Calculated properties

| Formula | Symmetry | Case | Theory | Remark | Result | measured |
|---|---|---|---|---|---|---|
| CaMg5N4 | C2 | - | HLE16 | doubtful | harmonic average of the effective mass of holes over crystal directions 0.653 m_0 | - |
| In3ScTe6Y2 | C2/m | - | r²SCAN+SOC | The undoped crystal's own electrons and holes change the coefficient by 10 μV/K or more up to 10¹⁹ per cm³ at 300 K, up to 10¹⁹ at 600 K and up to 10²⁰ at 900 K, and the second set's often at heavier doping and lower temperature too. Those values, of which some even have their sign reversed, hang on the overlap, and on giving electrons and holes the same relaxation time. r2SCAN can close a real gap. HSE06 gives these bands no gap | Seebeck coefficient along the maximum-conductivity direction at zero doping and T = 300 K -1 μV K⁻¹; Seebeck coefficient along the maximum-conductivity direction at zero doping and T = 600 K 51 μV K⁻¹; Seebeck coefficient along the maximum-conductivity direction at zero doping and T = 900 K 70 μV K⁻¹; intrinsic S at room temperature along the principal axis with the second-largest σ -40 μV K⁻¹; intrinsic S at T = 600 K along the principal axis with the second-largest σ -49 μV K⁻¹; intrinsic S at T = 900 K along the principal axis with the second-largest σ -36 μV K⁻¹ | - |
| AuCu3Ge4Sr2 | P-4m2 | - | DFT-r2SCAN | - | Cu 3d orbital occupancy per atom 9.7; band center ε_3d − E_F of occupied Cu states -3.27 eV; Au 5d orbital occupancy per atom 9.6; band center ε_5d − E_F of occupied Au states -5.16 eV; Ge 4s orbital occupancy per atom 1.6; band center ε_4s − E_F of occupied Ge states -8.45 eV | - |
| hexagonal La2O2S | - | - | DFT-PBE | - | theoretical band gap 3.1 eV | - |
| CuIn5 | P4/mmm | - | AM05 | doubtful | mean density of states in a window of roughly ±0.2 eV centred on E_F 0.442 states/eV per atom | - |
| Ba2CsO10Ta3 | P4/mmm | Ta self-interstitial (Ta(i)) | r²SCAN with HSE06 band edges | further charges may be stable | unpaired electron number in the q = +5 state 0.00; unpaired electron number in the q = +4 state 1 | - |
| S7Sn5 | P-3m1 | - | DFT (LDA) | - | volume per atom 22 A^3/atom | - |
| AgY2Zn3 | Fmmm | - | DFT-r2SCAN | - | product of resistivity and electron mean free path along the least favourable axis 19.2 ×10⁻¹⁶ Ω m² | - |
| double perovskite La2MgO6Ti | - | - | revPBE+D3 | - | static relative permittivity 32 | static permittivity = 27.6 (complex perovskite, at microwave frequency) |
| AlFeZr | Imma | - | DFT-r2SCAN | - | mean Bader charge on zirconium atoms 1.19 e; mean Bader charge on iron atoms -1.32 e; mean Bader charge on aluminum atoms 0.13 e | - |
| monoclinic Cu6Sn5 | - | - | DFT-PBE | - | orientation-averaged shear modulus G 35.0 GPa; isotropic Young's modulus 91.7 GPa; orientation-averaged Poisson's ratio 0.310; stiffness matrix element C11 135 GPa; stiffness matrix element C12 56.2 GPa; stiffness matrix element C13 53.3 GPa | shear modulus = 35.9 GPa (ultrasonic pulse-echo), Young's modulus = 130 GPa (nanoindentation), Poisson's ratio = 0.31 (ultrasonic pulse-echo) |
| NaPuTe2 | R-3m | - | DFT-HSE06 | - | theoretical band gap 1.1 eV | - |
| AtGdPo | Pmmn | - | r²SCAN+rVV10 | - | Gd 5d orbital occupancy per atom 1.8; normalized first moment of the occupied Gd 5d projected density of states about the VBM -2.32 eV; Gd 4f orbital occupancy per atom 7.1; normalized first moment of the occupied Gd 4f projected density of states about the VBM -5.38 eV; Po 6p orbital occupancy per atom 4.5; normalized first moment of the occupied Po 6p projected density of states about the VBM -1.70 eV | - |
| C2Ga3Ti6 | P6_3/mcm | - | DFT-r2SCAN | - | theoretical band gap 0.0 eV | - |
| YMoB4 | Pbam | - | DFT-r2SCAN | - | √⟨u_a²⟩ of B at 298 K 0.059 Å; rms displacement of B along the b axis at 298 K 0.058 Å; 298 K rms displacement ⟨u_c²⟩^(1/2) of boron atoms 0.064 Å | - |
| melt-quenched amorphous O-Ta (28.6 at.% Ta, balance O) | - | Zn interstitial defect (Zn(i)), site-averaged | DFT-HSE06 | this method missed its lab check; a learned potential made the glass; only 1 of 6 sites gave a value | E_t − E_V, vertical transition +1 → 0 4.83 eV; E_C − E_t, vertical transition +1 → 0 0.03 eV | - |
| CoFeP2 | P2_1/m | - | DFT-r2SCAN | - | 400–700 nm absorption cross section per volume of a sphere in water in the small-particle limit 12 μm²/μm³; 700–1350 nm absorption cross section per volume of a sphere in water in the small-particle limit 3.7 μm²/μm³ | - |
| calcite-type CO3Zn (10-17) surface | - | terminated by a half layer of ZnO2 over CO and ZnO2 | DFT-r2SCAN | - | Δz of surface Zn (positive away from the slab center) -0.69 Å; Δz of surface O (positive away from the slab center) -0.07 Å | - |
| rhombohedral LiNbO3 | R3c | Ag substitutional on Li (Ag(Li)), 1-in-8 replacement | r²SCAN+rVV10 | - | ΔE_sub 4.2 eV | - |
| cubic Laves phase HoIr2 | - | - | DFT-r2SCAN | - | TCR at room temperature 0.35 % per K; electrical resistivity at 77 K 15 μΩ-cm; resistivity of a 8 nm nanowire along the most favorable of the three axes at room temperature 110 μΩ-cm; electronic mean free path λ at room temperature weighted by contribution to the current 3.6 nm; Drude relaxation time at room temperature 9.8 fs; electronic thermal conductivity LσT at room temperature (Wiedemann–Franz) 9.5 W/(m K) | - |
| Mn5Si3Y | Cmcm | - | DFT-r2SCAN | - | net magnetic moment μ 0.0 μB per atom | - |
| Ir3Rh3W2 | Pm | - | DFT-r2SCAN | - | ħω_p (intraband, unscreened) 4.53 eV; minimum unscreened plasma energy over polarizations 4.22 eV; solar absorptance at zero transmittance 38 %; visible light transmittance of a 10 nm film 9 %; spectral width of the hyperbolic regime 0.00 eV; ⟨ε_2^inter⟩ (800–2500 nm) 39 | - |
| C6MgN6Na4S6 | P-31c | - | DFT-r2SCAN | - | 298 K rms displacement ⟨u_c²⟩^(1/2) of sodium atoms 0.175 Å; root mean square atomic displacement (Na, ⊥ c, 298 K) 0.196 Å; 298 K rms displacement ⟨u_c²⟩^(1/2) of magnesium atoms 0.138 Å; root mean square atomic displacement (Mg, ⊥ c, 298 K) 0.132 Å; 298 K rms displacement ⟨u_c²⟩^(1/2) of carbon atoms 0.149 Å; root mean square atomic displacement (C, ⊥ c, 298 K) 0.146 Å | - |
| Y4GeO8 | Pnma | N on O's site, site 4c at 0.4 0.25 0.31 | r²SCAN with HSE06 band edges | - | (0/1−) acceptor level above the valence band 1.56 eV; (0/1−) acceptor level below the conduction band 3.44 eV | - |